DFT results

Task: estimate the r2SCAN result for Sn4O(PO4)2 (P21/c).
Answer: V/N 16.3 Å3/atom

Q: What does r2SCAN give for HfTa3Si2 (Fmm2)?
A: The V/N is 16.5 Å3/atom.

Q: What does r2SCAN+rVV10 give for EuHgSnS4 (Ama2)?
A: The V/N is 25.0 Å3/atom.

Task: estimate the r2SCAN+rVV10 result for Ce2AsBr2 (P-3m1).
Answer: V/N 31.4 Å3/atom

Q: What does r2SCAN+rVV10 give for BaAu4Sb4 (P42/n)?
A: The V/N is 26.6 Å3/atom.

Task: estimate the r2SCAN+D3(BJ) result for CsH2N (Cm).
Answer: V/N 17.9 Å3/atom

Q: What does r2SCAN give for Sr4O3 (P-43m)?
A: The V/N is 26.5 Å3/atom.

Q: What does r2SCAN give for TiCu4In (F-43m)?
A: The V/N is 13.8 Å3/atom.

Task: estimate the r2SCAN result for Ca2Pd4Ga3Ge (P-4m2).
Answer: V/N 18.8 Å3/atom

Task: estimate the r2SCAN result for Mg2Y3Sn (P-3m1).
Answer: V/N 26.7 Å3/atom

Task: estimate the r2SCAN result for Ag16Hg8Ge7ReO32 (P1).
Answer: V/N 15.3 Å3/atom

Q: What does r2SCAN give for Fe3RhIr (Cmcm)?
A: The V/N is 13.2 Å3/atom.

Task: estimate the PBEsol result for Rh3PtGa2 (P2/m) (+2% biaxial strain in the (001) plane).
Answer: V/N 14.1 Å3/atom

Task: estimate the r2SCAN result for Rb2AuPO4 (Cc).
Answer: V/N 20.6 Å3/atom

In experiments on SnF4 (I4/mmm), the volume is 13.01 Å³/atom (diffraction).
Q: What does r2SCAN give for SnF4 (I4/mmm)?
A: The V/N is 13.0 Å3/atom.

Q: What does HSE06 give for CdHgZn2Se4 (Cm) (+2% [100] uniaxial strain)?
A: The V/N is 26.3 Å3/atom.

Q: What does r2SCAN give for MgTi35 (P-6m2)?
A: The V/N is 17.4 Å3/atom.

As measured, unstrained MgTe (P63mc) has a volume of 32.42 Å³/atom (diffraction).
Q: What does HSE06 give for wurtzite magnesium telluride (-3% [11-20] uniaxial strain)?
A: The V/N is 33.3 Å3/atom.

Task: estimate the TM result for CrCo2B4 (Immm).
Answer: V/N 7.5 Å3/atom

Task: estimate the r2SCAN+rVV10 result for MgCoGe (P4/nmm) (+1.5% isotropic strain within the (001) plane).
Answer: V/N 15.3 Å3/atom

Task: estimate the optPBE-vdW result for Ti3Mo2Pt (P4/mmm).
Answer: V/N 15.9 Å3/atom

Measurements on BaCu2S2 (Pnma) find a volume of 19.67 Å³/atom (diffraction).
Task: estimate the r2SCAN result for BaCu2S2 (Pnma).
Answer: V/N 19.3 Å3/atom

Task: estimate the r2SCAN result for Ta4Mn3 (I4/mmm).
Answer: V/N 14.7 Å3/atom

Task: estimate the r2SCAN+rVV10 result for Ge4Te3S (Pc).
Answer: V/N 26.1 Å3/atom